AgInP2O7 [P21/c]
functional: r2SCAN meta-GGA
bulk modulus (K): 74.0 GPa

gallium vanadium bromide GaVBr4 [C2/m, monoclinic]
functional: r2SCAN+U+rVV10
E_hull: 97 meV/atom
ρ: 4.28 g/cm^3

Pt-Rh-Co compound Pt3RhCo6 [P3m1, trigonal]
functional: MACE-MPA-0 (machine-learned potential)
elastic modulus C44: 71.10 GPa
Voigt-Reuss-Hill Poisson ratio ν_VRH: 0.314
longitudinal sound velocity vl (polycrystalline): 5.139 km s⁻¹
polycrystalline transverse sound velocity: 2.676 km s⁻¹
Debye temperature ΘD from the average sound velocity: 378.3 K

cesium scandium zirconium telluride Cs2Sc2ZrTe6 [C2/m, monoclinic]
functional: r2SCAN+rVV10 shifted to the HSE06 gap
theoretical onset–gap separation (E_onset − E_gap): 0.56 eV
photon energy hν at the 10 per micron onset of direct absorption: 1.67 eV
direct absorption coefficient at 589 nm: 16 per μm
maximum theoretical PV efficiency for a 0.5-micrometer-thick absorber (direct absorption only): 17.4 %

rubidium mercury iridium chloride RbHgIrCl6 [P312, trigonal]
functional: r2SCAN+rVV10
minimum Ir–Cl interatomic distance: 2.34 Å
minimum Hg–Cl interatomic distance: 2.69 Å
minimum Rb–Cl interatomic distance: 3.22 Å

Ba-Pd-Bi compound Ba2Pd2Bi [C2/c, monoclinic]
functional: r2SCAN+rVV10
formation enthalpy: -0.76 eV/atom

Y-Pd-Sn compound Y3Pd4Sn4 [Immm, orthorhombic]
functional: r2SCAN meta-GGA
density of states at the Fermi level: 0.62 per eV per atom

Se (elemental selenium) [C2221, orthorhombic], hole transport
functional: r2SCAN + spin-orbit coupling
Seebeck coefficient at 600 K and a carrier concentration of 1e+18 cm⁻³: 710 μV K⁻¹
Seebeck coefficient at 600 K and a carrier concentration of 1e+19 cm⁻³: 513 μV K⁻¹
Seebeck coefficient at 600 K and a carrier concentration of 1e+20 cm⁻³: 323 μV K⁻¹
Seebeck coefficient at 600 K and a carrier concentration of 1e+21 cm⁻³: 160 μV K⁻¹

LiCrO2 (lithium chromite) [Pnma, orthorhombic], temperature: 300, grain: 20
functional: Boltzmann equation in r2SCAN+rVV10
mean relative spectral width of the phonon modes at 300 K from Boltzmann transport theory at the r²SCAN level: 1.04 %
coherence fraction κC/(κP + κC) at 300 K from r2SCAN BTE calculations: 2.63 %

tetragonal platinous sulfide, oxygen-on-sulfur substitution, in the growth that favours it most
functional: r2SCAN with HSE06 band edges
formation energy at the VBM for charge state 0: 0.77 eV

gamma-dimagnesium silicate, magnesium vacancy, in the growth that favours it most
functional: r2SCAN with HSE06 band edges
defect formation energy with EF halfway between the VBM and CBM: 1.03 eV

cesium calcium vanadium oxide Cs2CaV2O7 [P21/c, monoclinic]
functional: r2SCAN meta-GGA
electron density-of-states effective mass: 13 m0
electron effective density of states (Nc) at 300 K: 1.2e+21 per cm³
energy separation to the next conduction band: 0.00 eV
effective mass of a hole (m*h): 7.9 m0
mdh*: 6.3 m0
effective density of states at the valence band edge at 300 K: 4e+20 per cm³

Ca-Ir-Sn compound CaIrSn2 [Cmcm, orthorhombic], (100) slab, CaIrSn2-terminated, with CaIrSn2 beneath
functional: r2SCAN meta-GGA
vacuum work function: 4.07 eV

Al2TiO5 [Cmc21], (100) surface, ending in Al2TiO5 over Al2TiO5, from the bulk band edges
functional: HSE06 hybrid DFT
conduction band minimum below the vacuum level: 2.84 eV

Sn2Cd2AsP3 [C2, monoclinic], antimony-on-tin substitution, in the growth that favours it most
functional: r2SCAN+rVV10 with HSE06 band edges
defect formation energy with EF halfway between the VBM and CBM: 0.80 eV

SrLi2GeO2S2 [C2, monoclinic]
functional: r2SCAN meta-GGA
Ge 4s electron count per atom (filled states): 0.8
VBM-referenced center of mass of the occupied Ge 4s partial DOS: -7.63 eV
Ge 4p electron count per atom (filled states): 1.6
VBM-referenced center of mass of the occupied Ge 4p partial DOS: -4.87 eV
O 2p electron count per atom (filled states): 5.2
VBM-referenced center of mass of the occupied O 2p partial DOS: -2.28 eV

Cu-Au compound CuAu [C2/m, monoclinic]
functional: r2SCAN meta-GGA
spectral reflectance R(λ) at 450 nm: 54 %
spectral reflectance R(λ) at 550 nm: 63 %
spectral reflectance R(λ) at 633 nm: 69 %
spectral reflectance R(λ) at 650 nm: 70 %

HgSbP [P3m1, trigonal]
functional: r2SCAN+rVV10
plasma energy: 5.54 eV
Fermi velocity vF (rms): 10.6 ×10⁵ m/s
ρλ: 17.7 ×10⁻¹⁶ Ω m²
ωp,min: 5.24 eV
maximum plasma frequency: 6.09 eV
product of bulk resistivity and mean free path (ρ0λ) along the optimal axis: 15.4 ×10⁻¹⁶ Ω m²

Ir-Zn-Bi compound IrZnBi [I4/mmm, tetragonal]
functional: r2SCAN meta-GGA
mean net atomic charge of Ir from Bader analysis: -0.93 e
mean net atomic charge of Zn from Bader analysis: 0.45 e
mean net atomic charge of Bi from Bader analysis: 0.48 e

Zr3S4Te2 [P-3m1, trigonal]
functional: rVV10
volume: 25.8 Å³/atom

C5H9Br4FeN2 [P21, monoclinic]
functional: r2SCAN+rVV10
volume: 14.5 Å³/atom
measured: volume = 15.59 Å³/atom (298 K, diffraction)

Cu2ZnTiS4 [I-42m]
functional: r2SCAN meta-GGA
electron density-of-states effective mass: 1.3 m0
electron effective density of states (Nc) at 300 K: 3.9e+19 per cm³
energy separation to the next conduction band: 0.61 eV
effective mass of a hole (m*h): 2.4 m0
mdh*: 5.3 m0
effective density of states at the valence band edge at 300 K: 3.1e+20 per cm³

ZrHfS2Se2 [P2/m, monoclinic]
functional: r2SCAN+D3(BJ)
incompressibility: 37 GPa

Ba-Sr-Mg compound BaSr2Mg [P4/mmm, tetragonal], on the lattice of BaSr2Zn
functional: DFT (PBEsol)
electronic DOS in a window of about ±0.2 eV centered on the Fermi energy: 1.284 states/eV per atom
⟨vF⟩: 2.590 10⁵ m/s
direction-averaged ωp: 2.969 eV
bare in-plane plasma frequency ωp,ab: 3.127 eV
ωp ∥ c: 2.626 eV
directionally averaged resistivity–mean free path product: 20.12 10⁻¹⁶ Ω m²